DFT results

O₇V₂Zn₂ (P1̄)
functional: hybrid DFT (HSE06)
B (HSE06): 81 GPa
shear modulus calculated with the HSE06 hybrid functional: 31 GPa
HSE06 Young's modulus: 82 GPa
observed: O7V2Zn2 (C2/c): bulk modulus 58 GPa (powder, synchrotron XRD under pressure)

CuTiTaO5 (P21)
functional: hybrid DFT (HSE06)
B (HSE06): 89 GPa
shear modulus calculated with the HSE06 hybrid functional: 41 GPa
HSE06 Young's modulus: 106 GPa